Reported measurements

Q: What unit cell volume has been measured for ZnSnO3 (R-3, hexagonal axes, 30 atoms per cell, powder, X-ray diffraction)?
A: 340.7 Å³, or 11.36 Å³ per atom.

Q: What unit cell volume has been measured for LiV2O4 (Fd-3m, 56 atoms per cell, 295 K, diffraction)?
A: 560.2 Å³, or 10.00 Å³ per atom.

Q: What unit cell volume has been measured for YInAu2 (Fm-3m, Z = 4, diffraction)?
A: 327.5 Å³, or 20.47 Å³ per atom.

Task: give the experimental result for MgPb2TeO6 (cubic, Fm-3m, 40 atoms per cell, 350 K).
Answer: unit cell volume 511.5 Å³, or 12.79 Å³ per atom

Task: give the experimental result for Na6FeS4 (P63mc, 22 atoms per cell).
Answer: unit cell volume 479.4 Å³, or 21.79 Å³ per atom

Q: What unit cell volume has been measured for ThCdMo3O12 (P63/m, 34 atoms per cell, diffraction)?
A: 528.5 Å³, or 15.54 Å³ per atom.

Q: What unit cell volume has been measured for CsI (Pm-3m, Z = 1, 298 K)?
A: 95.31 Å³, or 47.65 Å³ per atom.

Task: give the experimental result for PrB4 (tetragonal MB4 type, P4/mbm, 20 atoms per cell, single crystal, 298 K).
Answer: unit cell volume 216 Å³, or 10.80 Å³ per atom